Calculated properties

r2SCAN predicts that tetragonal UFe₂Si₂ in I4/mmm has a magnetization M of 0.43 μB/atom.
r²SCAN with HSE06 band edges gives GaAs(001) covered by ScRu (remark: this method failed its lab check) an electron injection barrier of 0.28 eV and a hole injection barrier of 0.95 eV.
r²SCAN+rVV10 predicts that monoclinic C₁₀H₁₆Cl₂N₂O₄ in P2₁/c has a mean C Bader volume of 8.5 Å3, a mean H Bader volume of 5.3 Å3, a mean O Bader volume of 16.7 Å3, a mean N Bader volume of 10.9 Å3 and a mean Cl Bader volume of 30.3 Å3.
PBEsol gives hexagonal Au₅In in P6̄2m a mean atomic volume of 17.7 Å^3/atom.
r²SCAN+rVV10 gives triclinic C₁₃H₁₇N₃O₄ in P1̄ a N 2p orbital occupancy per atom of 3.1 and an occupied N 2p band centre relative to the VBM of -6.14 eV.
PBEsol predicts that trigonal InAl₂N₃ in P3̄m1 (external pressure of 1.5 GPa) (remark: without LO-TO splitting) has a highest Γ-point phonon frequency of 706 1/cm.
r²SCAN+rVV10 gives monoclinic Mg₂Sn₂As₃P in C2 (temperature: 600 K) a κL,a of 5.7 W/(m·K), a lattice thermal conductivity along [010] of 5.2 W/(m·K) and a lattice thermal conductivity along the c axis of 5.1 W/(m·K).
vdW-DF-C09 predicts that tetragonal HfGeS₄ in I4₁/a has a calculated electronic band gap of 0.00 eV.
LDA (VWN) gives orthorhombic TaNb₃N₄ in Pmm2 a D(E) averaged from about 0.4 eV below to about 0.4 eV above EF of 0.212 states/eV per atom.
r2SCAN predicts that the (010) surface of AgMoO2(PO4) in P21/c (ending in Ag over O and AgO) has a calculated surface gap of 1.61 eV.
r²SCAN+rVV10 gives orthorhombic Sr₃GaP₃ in Cmce (temperature: 600 K) a κL of 1.4 W/(m·K), a κL (isotopically pure) of 1.4 W/(m·K), a κL at 100 nm grain size of 1.0 W/(m·K), a lattice thermal diffusivity (D_lat) of 0.88 mm²/s, an isochoric heat capacity per unit volume of 1.54 MJ/(m³ K) and an anharmonic phonon linewidth as a percentage of phonon frequency (weighted by heat capacity) of 4.6.
r2SCAN predicts that PtPdCd4 in P4/mmm has a calculated electronic band gap of 0.00 eV.
r²SCAN+rVV10 gives CsRb2SrBr5 in Immm an electron effective mass along [100] of 0.40 m0, an electron effective mass me* along the c direction of 0.41 m0 and an electron effective mass along b of 0.44 m0.
PBEsol+DMFT gives trigonal ZnNiSb₂ in P3̄m1 a maximum dynamically screened moment of a d shell in the paramagnetic state of 0.055 Bohr magnetons, a maximum short-time (τ = 0) d-shell moment of 0.954 Bohr magnetons and a quasi-particle mass in units of the bare band mass of 1.107.
r²SCAN+rVV10 gives orthorhombic La₂Mg₂Te₅ in Cmc2₁ a crystallographic density Dx of 5.79 g/cm3, an E_hull (compound itself excluded from the hull) of 43 meV atom⁻¹ and a cohesive energy of the solid of 4.20 eV/atom.
r2SCAN gives tetragonal Sc₂MgMn in P4/mmm a Sc 3d orbital occupancy per atom of 2.0, a mean energy of the filled scandium 3d states measured from the Fermi level of -1.20 eV, a Mn 3d orbital occupancy per atom of 5.5 and a mean energy of the filled manganese 3d states measured from the Fermi level of -3.16 eV.
HSE06+D3(BJ) predicts that monoclinic KrF₃ in P2₁/c has a minimum optical phonon frequency ω_min at the Γ point (imaginary modes negative) of 24.93 1/cm.
In the lab, NiSnF6 (R-3) at ambient pressure shows a volume of 13.18 Å³/atom (diffraction). PBEsol+U gives NiSnF6 in R-3 (at 10 GPa) a mean atomic volume of 10.9 Å^3/atom.
r²SCAN + spin-orbit coupling gives monoclinic lanthanum diphosphide in Cc (remark: The undoped crystal's own electrons and holes change the coefficient by 10 μV/K or more up to 10¹⁸ per cm³ at 600 K and up to 10¹⁹ at 900 K, and the second set's often at heavier doping and lower temperature too. Those values, of which some even have their sign reversed, hang on the gap, and on giving electrons and holes the same relaxation time. r2SCAN usually makes a gap too narrow. HSE06 gives these bands a gap of 1.02 eV) a Seebeck coefficient S of the undoped material at 600 K of -371 μV/K and a Seebeck coefficient S of the undoped material at 900 K of -360 μV/K.
r²SCAN+rVV10 shifted to the HSE06 gap predicts that monoclinic C₃H₅N₅O in P2₁/c has a direct absorption onset at α = 1 μm⁻¹ of 5.05 eV, a calculated absorption onset energy minus bandgap of 0.20 eV, a direct absorption onset at α = 10 μm⁻¹ of 5.43 eV, a linear absorption coefficient (direct transitions, 589 nm) of 0.00 per μm and a η_max of an ideal 0.5 μm thick solar cell (direct transitions only) of 0.0 %.
r2SCAN predicts that cubic Y₄CoIn in F4̄3m (remark: metallic, and in good metals electrons carry most of the heat) has a B/G of 1.94, a speed of sound (longitudinal) of 4.01 km/s, a speed of sound (transverse waves) of 2.22 km/s, an average elastic wave velocity vm of 2.47 km/s, a Debye characteristic temperature of 248 K and a glass limit of κ_lat of 0.53 W/(m·K).
r²SCAN+rVV10 predicts that non-crystalline Ge₀.₁₈As₀.₄Se₀.₄₂ (remark: a learned potential made the glass; this method failed its lab check; its conductivities tend to be low) has a κAF(100 K) of 0.141 W/(m·K), a κAF(150 K) of 0.150 W/(m·K), a κAF(200 K) of 0.154 W/(m·K), a κAF(250 K) of 0.156 W/(m·K), a κAF(400 K) of 0.159 W/(m·K) and a κAF(500 K) of 0.159 W/(m·K).
r²SCAN+rVV10 predicts that non-crystalline Ga₀.₅₁Si₀.₃W₀.₁₉O₁.₉₃₅ (remark: a learned potential made the glass) has an electronic dielectric constant of 2.87 and a static dielectric constant of 7.70.
r²SCAN+U predicts that trigonal CrPaSiO₆ in P3̄1c has an AFM–PM transition temperature TN of 4.9 K, a MFA critical temperature Tc of 7.3 K, a Curie–Weiss θ of 1.1 K, a spin-wave bandwidth of 1.6 meV and a highest magnon speed of 0.34 km/s.
r²SCAN+rVV10 predicts that rhombohedral CdZnSe₂ in R3m (temperature: 300 K) has an intragrain lattice thermal conductivity along a for a grain size of 100 nm of 3.5 W/(m·K), a κL along b in a single 100 nm grain of 3.5 W/(m·K) and a lattice thermal conductivity along the c axis within a single 100 nm grain of 2.7 W/(m·K).
r²SCAN with HSE06 band edges predicts that a tin-on-copper antisite (Sn_Cu) in tetragonal Cu₂BeSnS₄ in I4̄2m (under the most favorable growth conditions for the defect) (remark: further charges may be stable) has a charge-state +3 formation energy (EF at the VB maximum) of 1.39 eV, a charge-state +2 formation energy (EF at the VB maximum) of 1.50 eV, a charge-state +1 formation energy (EF at the VB maximum) of 1.79 eV and a charge-state 0 formation energy (EF at the VB maximum) of 2.92 eV.
r²SCAN+U gives cubic Rb₂NaCrF₆ in Fm3̄m a modulus of elasticity in shear of 29 GPa and a modulus of elasticity of 73 GPa.
r2SCAN gives tetragonal Ba₂NpO₄ in I4/mmm a mean atomic volume of 18.9 Å^3/atom.
r2SCAN gives the (110) surface of monoclinic MnCr₂Se₄ in C2/m (top layer Se, then Cr) a surface energy γ̄ (mean of top and bottom surfaces) of 0.76 J/m², a position of filled surface states above the valence band edge of 0.18 eV, an unoccupied surface-state position below the conduction band edge of 0.18 eV and a mean tensile surface stress τ (in-plane average) of 0.4 N/m.
As measured, CaZrO3 (orthorhombic perovskite, Pnma) has a refractive index of 2.05 (at 589 nm, least principal value). HSE06 predicts that orthorhombic calcium zirconium oxide in Cmcm has a clamped-ion dielectric permittivity ε(∞) of 4.00, a refr. index of 2.00, a birefringence Δn of 0.020, a below-bandgap Fresnel reflectance of 0.111 and an electronic polarisability of 7.81 Å³ per formula unit.
r²SCAN+rVV10 gives rhombohedral Ba₂IrCu in R3m a modulus of elasticity in shear of 7.6 GPa, a modulus of elasticity of 20.6 GPa, a Poisson ratio (ν) of 0.36, a crystallographic density Dx of 6.41 g/cm3, a hydrostatic bulk modulus of 20.7 GPa and a universal anisotropy index A^U of 18.
r²SCAN+rVV10 predicts that Rb4OTe in Cmcm has a ΔE_hull of 19 meV atom⁻¹, a cohesive energy of the solid of 2.62 eV/atom, a crystallographic density Dx of 3.85 g/cm3 and a formation energy E_f calculated with spin–orbit coupling (SOC) of -1.171 eV/atom.